GaVO4 (C2/m), Mo substituting for vanadium (Mo_V)
functional: r2SCAN with HSE06 band edges
remark: further charges may be stable
(+1/0) CTL above the VBM: 2.92 eV

B3P2As (Pmm2), Ge substituting for B (Ge_B) (site 2 of 4), site fraction 1/12
functional: MACE-MPA-0+D3(BJ) (machine-learned potential)
energy of substitution: 2.04 eV

GaAs, As–As defect pair (As_Ga–As_Ga)
functional: r2SCAN
metastable (+2/+1) CTL above the VBM: 0.48 eV

LuBi3O6 (R-3)
functional: HSE06
high-frequency relative permittivity: 4.88
refractive index: 2.21
Δn: 0.092
reflectance R (hν < Eg): 0.142
electronic part of the polarisability (αel): 22.7 Å³ per formula unit

Ba3ZnGa4 (Pmmn)
functional: r2SCAN
shortest Zn–Ga distance: 2.59 Å
shortest Ba–Zn distance: 3.26 Å

YScN2 (R-3m), n-type conduction
functional: r2SCAN with spin–orbit coupling
remark: The undoped crystal's own electrons and holes change the coefficient by 10 μV/K or more up to 10¹⁸ per cm³ at 600 K and up to 10¹⁹ at 900 K, and the second set's often at heavier doping and lower temperature too. Those values hang on the gap, and on giving electrons and holes the same relaxation time. r2SCAN usually makes a gap too narrow. HSE06 gives these bands a gap of 0.94 eV
thermoelectric power (TEP) at 300 K with doping of 1e+18 per cubic centimetre: -444 μV/K
thermoelectric power (TEP) at 300 K with doping of 1e+19 per cubic centimetre: -250 μV/K
thermoelectric power (TEP) at 300 K with doping of 1e+20 per cubic centimetre: -91 μV/K
thermoelectric power (TEP) at 300 K with doping of 1e+21 per cubic centimetre: -23 μV/K

LaScNi2Al4 (Amm2)
functional: r2SCAN
Ni 3d orbital occupancy per atom: 8.9
occupied Ni 3d band centre relative to EF: -2.22 eV
Al 3p orbital occupancy per atom: 2.3
occupied Al 3p band centre relative to EF: -2.95 eV

BaIrIn6 (P4/mmm)
functional: r2SCAN
volume-normalized absorption cross section of a small nanosphere in water (400–700 nm): 15 μm²/μm³
volume-normalized absorption cross section of a small nanosphere in water (700–1350 nm): 6.6 μm²/μm³

Ti2Ir (I4/mcm)
functional: GAM
ΔHf: -0.27 eV per atom

Pd2BiSb (P-6m2)
functional: r2SCAN
interband imaginary permittivity ε″ at 3 eV: 8.8
interband imaginary permittivity ε″ at 5 eV: 5.4

Sc4PAsBi2 (P2/m), external pressure of 1 GPa
functional: PBEsol
wavenumber of the lowest-lying optical phonon at the Brillouin zone centre (negative if imaginary): 64.93 cm^-1

MoO3 (P63/m)
functional: r2SCAN
high-frequency relative permittivity: 3.67
vibrational part of the static dielectric constant: 6.47
refractive index: 1.92
Δn: 0.233
reflectance R (hν < Eg): 0.099
electronic part of the polarisability (αel): 6.92 Å³ per formula unit
expt.: MoO3 (Pnma): electronic permittivity = 5.31, refractive index = 2.3

FePdAl2 (Fm-3m)
functional: LDA
ΔHf: -0.60 eV per atom

ScOF (P41212)
functional: r2SCAN
energy above hull (E_hull): 102 meV/atom
E_coh per atom: 6.56 eV per atom
ρ: 3.51 g cm⁻³

Y2Mn2Co15 (R-3m)
functional: r2SCAN
product of resistivity and electron mean free path along the least favourable axis: 18.5 ×10⁻¹⁶ Ω m²
transport spin polarisation: 84 %

BaMoO3(SeO3) (P21/c)
functional: HSE06
high-frequency relative permittivity: 3.57
refractive index: 1.89
Δn: 0.151
reflectance R (hν < Eg): 0.095
electronic part of the polarisability (αel): 14.8 Å³ per formula unit

LaPdZnAl2 (Imm2)
functional: r2SCAN
B0: 87 GPa

tetragonal Heusler FeRh2Sn
functional: PBEsol
magnetic moment: 0.95 μ_B/atom
expt.: saturation moment per atom = 0.925 μB

BaCa3Zn4 (P4/mmm)
functional: r2SCAN
plasma frequency: 4.36 eV
Fermi-surface rms average of vF: 5.30 ×10⁵ m/s
resistivity–mean free path product (ρλ): 14.7 ×10⁻¹⁶ Ω m²
minimum plasma frequency: 4.24 eV
ωp,max: 4.43 eV
ρλ product along the best axis: 14.2 ×10⁻¹⁶ Ω m²

ErRhSn (P-62m)
functional: r2SCAN
elastic constant C11: 192 GPa
elastic constant C12: 86.4 GPa
elastic constant C13: 99.0 GPa
elastic constant C33: 141 GPa
elastic constant C44: 58.1 GPa

Ag2BeGeSe4 (I-4), N substituting for Se (N_Se)
functional: r2SCAN with HSE06 band edges
acceptor ionization energy (0/−1): 0.06 eV
(0/−1) CTL below the CBM: 1.64 eV

CuPt-type InGaP2, n-type conduction
functional: r2SCAN with spin–orbit coupling
thermoelectric power (TEP) at 300 K with doping of 1e+18 per cubic centimetre: -226 μV/K
thermoelectric power (TEP) at 300 K with doping of 1e+19 per cubic centimetre: -81 μV/K
thermoelectric power (TEP) at 300 K with doping of 1e+20 per cubic centimetre: -41 μV/K

Na3PdCr2S6 (C2/m)
functional: r2SCAN
magnetic moment: 0.00 μ_B/atom

CaP4(001) (P21/c), a half layer of P termination above Ca, from the bulk band edges
functional: r2SCAN
surface electron affinity: 3.03 eV

Sc2AlN3 (Immm), at 2.5 GPa
functional: r2SCAN
calculated direct band gap: 2.019 eV

RhCuAuZn (Pmmm)
functional: r2SCAN
Rh-site Vzz: -3.06 ×10²¹ V/m²
quadrupole asymmetry parameter for rhodium: 0.57
Cu-site Vzz: 2.32 ×10²¹ V/m²
quadrupole asymmetry parameter for copper: 0.33
magnitude of CQ(Cu): 12.4 MHz
maximum copper nuclear quadrupole resonance (NQR) frequency: 6.30 MHz

Ca3Ag2Al7 (R-3m), neutral Ca-site vacancy (V_Ca) (16-fold site), 48-atom host supercell, chemical potentials taken from the elemental phases
functional: HSE06
remark: doubtful: it includes the strain energy of another functional's geometry
E_form: 2.41 eV

VP2O7 (P21/c)
functional: r2SCAN+U
hole effective mass along the c axis: 2.8 m₀
hole effective mass along the b axis: 4.8 m₀
effective mass of holes normal to the (100) plane: 34 m₀

TiNi4Pt (P6/mmm)
functional: r2SCAN
colour parameter L*: 85
colour parameter a*: -1
b* coordinate in CIELAB colour space: 2
C* (CIELAB color): 2

MgZnSe2 (Pmn21), p-type carriers
functional: HSE06 with spin–orbit coupling
(S²σ/τ)_max at T = 300 K: 6.7 ×10¹⁰ W/(m K² s)
(S²σ/τ)_max at T = 600 K: 18 ×10¹⁰ W/(m K² s)
(S²σ/τ)_max at T = 900 K: 33 ×10¹⁰ W/(m K² s)

NaZn2GaBr6 (C2/c)
functional: r2SCAN+rVV10
magnitude of CQ(Zn): 7.48 MHz
maximum zinc nuclear quadrupole resonance (NQR) frequency: 2.00 MHz
Ga-site Vzz: 0.90 ×10²¹ V/m²
quadrupole asymmetry parameter for gallium: 0.78
magnitude of CQ(Ga): 3.73 MHz
maximum gallium nuclear quadrupole resonance (NQR) frequency: 2.04 MHz

Y6AuIn5 (Cmmm)
functional: r2SCAN
interband imaginary permittivity ε″ at 3 eV: 12
interband imaginary permittivity ε″ at 5 eV: 5.9